Hf6Ta3Sn4C6 (space group R-3m) by r2SCAN → shear modulus 108 GPa, Young's modulus 267 GPa
W2MoSe4S2 (space group P3m1) by r²SCAN with spin–orbit coupling (remark: The undoped crystal's own electrons and holes change the coefficient by 10 μV/K or more up to 10¹⁸ per cm³ at 600 K and up to 10¹⁹ at 900 K, and the second set's often at heavier doping and lower temperature too. Those values, of which some even have their sign reversed, hang on the gap, and on giving electrons and holes the same relaxation time. r2SCAN usually makes a gap too narrow. HSE06 gives these bands a gap of 0.84 eV) → undoped Seebeck coefficient (300 K) -203 μV/K, undoped Seebeck coefficient (600 K) -164 μV/K, undoped Seebeck coefficient (900 K) -137 μV/K
InAuSb2 (space group Cmmm) by r2SCAN → volume 26.3 Å³/atom
Te₃V (space group P2₁/m, No. 11) by r²SCAN+rVV10 → states at Fermi level with spin-orbit coupling 0.34 per eV per atom
CsNaH2 (space group P4/nmm) by r2SCAN → mean Bader basin volume (Cs) 41.3 Å³, mean Bader basin volume (Na) 10.2 Å³, mean Bader basin volume (H) 19.2 Å³
B₉BaLiO₁₅ (space group R-3c, No. 167), structure from r2SCAN relaxation by GLLB-SC → theoretical band gap 10.39 eV
NaLiB2N2H10 (space group P-1) by r2SCAN → mean electron effective mass 1.60 m_e
TaZn3 (space group Pm-3m) by r2SCAN → plasma frequency 4.87 eV, rms Fermi velocity 6.81 ×10⁵ m/s, resistivity times mean free path 15.0 ×10⁻¹⁶ Ω m²
O₈TeTi₃ (space group P1, No. 1) by r2SCAN (remark: signs depend on the cell's orientation) → electrons' part of the Pockels coefficient (r22) 2.00 pm/V, electrons' part of the Pockels coefficient (r42) -1.09 pm/V, electrons' part of the Pockels coefficient (r31) -0.96 pm/V, electrons' part of the Pockels coefficient (r11) -0.22 pm/V, electrons' part of the Pockels coefficient (r41) -0.33 pm/V, electrons' part of the Pockels coefficient (r51) 0.82 pm/V
OTi₃ (space group P312, No. 149) by r2SCAN → shear modulus 75 GPa, Young's modulus 197 GPa
LiCuO2 (space group P-1) by r²SCAN+U → theoretical least direct gap 1.02 eV
BCCl₂NSr₃ (space group Pnma, No. 62), temp. 600 K by r2SCAN → frequency below which heat is carried in 100 nm grains (50%) 73 cm-1, frequency below which heat is carried in 100 nm grains (90%) 229 cm-1
Au₂LaSi₄Y₂Zn₂ (space group Immm, No. 71) by r2SCAN (remark: metallic, and in good metals electrons carry most of the heat) → bulk over shear modulus 1.64, longitudinal sound speed 5.00 km/s, transverse sound speed 2.90 km/s, mean sound speed 3.22 km/s, Debye temperature 355 K, minimum lattice thermal conductivity 0.82 W/(m K)
B1 CsF, (210) surface, terminated by a half layer of CsF over CsF by r2SCAN → surface energy 0.24 J/m2
C12H18MoN6O3 (space group R-3) by r²SCAN+rVV10 → electrons per atom (filled shells, N 2p) 3.3, band centre from the valence band top (filled shells, N 2p) -4.55 eV, electrons per atom (filled shells, H 1s) 0.7, band centre from the valence band top (filled shells, H 1s) -5.78 eV
Ru2ZnP (space group Cmcm) by r2SCAN (remark: metallic, and in good metals electrons carry most of the heat) → bulk over shear modulus 2.60, longitudinal sound speed 5.84 km/s, transverse sound speed 2.95 km/s, mean sound speed 3.30 km/s, Debye temperature 413 K, minimum lattice thermal conductivity 1.2 W/(m K)
Ta2TiVN4 (space group P4mm) by HSE06 → theoretical band gap 0.00 eV
Ba2YGeTe5 (space group Cmc21) by r²SCAN+rVV10 → field gradient Vzz (Y) -3.20 ×10²¹ V/m², field gradient's asymmetry (Y) 0.96, field gradient Vzz (Ge) -6.63 ×10²¹ V/m², field gradient's asymmetry (Ge) 0.67, quadrupole coupling size (Ge) 31.4 MHz, highest NQR line (Ge) 5.04 MHz
CCrGaMn₂ (space group P4/mmm, No. 123) by r2SCAN → plasma frequency 2.64 eV, rms Fermi velocity 2.95 ×10⁵ m/s, resistivity times mean free path 21.8 ×10⁻¹⁶ Ω m², lowest plasma frequency 2.54 eV, highest plasma frequency 2.84 eV, resistivity times mean free path along best axis 18.8 ×10⁻¹⁶ Ω m²
N₂NaP (space group Fd-3m, No. 227) by PBEsol0 → theoretical smallest direct gap 2.239 eV
crystalline Hf3WN4 on amorphous ZrO2 with 4.5 O/nm² between them by r²SCAN with HSE06 band edges (remark: a learned potential made the glass; doubtful) → hole barrier 3.828 eV
AlFe₆GaSi₄ (space group I4/mmm, No. 139), under uniaxial strain of +1.5% in the [001] direction by PBEsol (remark: without LO-TO splitting) → highest zone-center phonon frequency 426 cm-1
K₃NiO₂ (space group P4₂/mnm, No. 136) by r2SCAN → mean Bader basin volume (K) 21.1 Å³, mean Bader basin volume (Ni) 26.4 Å³, mean Bader basin volume (O) 18.3 Å³
C5H6ClN3O (space group P21/c) by r²SCAN+rVV10 → volume 10.0 Å³/atom; vs lab value: volume = 10.41 Å³/atom (100 K, diffraction)